formula & space group & system & theory & result & lab value \\
\hline
monoclinic RbKCaSnO$_{4}$ & P2/m, #10 & - & HISS & theoretical smallest direct gap 4.705 eV & - \\
tetragonal B$_{4}$NPAs$_{2}$ & P-4m2, #115 & - & WC & theoretical smallest direct gap 0.377 eV & - \\
Na2CaSnCl6 & R3 & - & DFT (PBEsol) & theoretical smallest direct gap 3.690 eV & - \\
GaScO3 & R3c & - & hybrid DFT (HSE06) & theoretical smallest direct gap 5.766 eV & - \\
orthorhombic SrSnS$_{2}$ & Amm2, #38 & - & hybrid DFT (HSE06) & theoretical smallest direct gap 1.117 eV & - \\
orthorhombic BeZn$_{4}$SeTe$_{4}$ & Imm2, #44 & +1.5% biaxial strain parallel to (100) & HSEsol & theoretical smallest direct gap 2.095 eV & - \\
hexagonal AgF$_{2}$H & P6$_{3}$/mmc, #194 & [1-100], [0001] shear strain component = +1.5% & RS-DDH & theoretical smallest direct gap 6.160 eV & - \\
orthorhombic BaSi$_{2}$ & Pnma, #62 & -0.8% biaxial strain parallel to (010) & PBEsol0 & theoretical smallest direct gap 2.000 eV & BaSi2 (Pnma): smallest direct gap = 1.39 eV (film, 500 nm, 295 K, direct absorption edge from photocurrent spectrum) \\
monoclinic KLa$_{2}$NbO$_{6}$ & C2/m, #12 & -1.5% biaxial strain parallel to (010) & hybrid DFT (HSE06) & theoretical smallest direct gap 5.371 eV; energy relative to the unstrained cell 4.669 meV/atom; mean in-plane stress, positive in tension -3.254 GPa & - \\
rhombohedral CsICl$_{6}$(11-20) surface & R-3m, #166 & 15.0 Å thick layer & DFT (PBEsol) & theoretical smallest direct gap 2.177 eV & - \\
rhombohedral ordered PbS$_{0.2}$Te$_{0.8}$ & R3m, #160 & - & hybrid DFT (HSE06) & theoretical smallest direct gap 1.506 eV & - \\
wolframite InTaO$_{4}$ & - & [100], [010] shear strain component = +4.5% & hybrid DFT (HSE06) & theoretical smallest direct gap 5.466 eV & - \\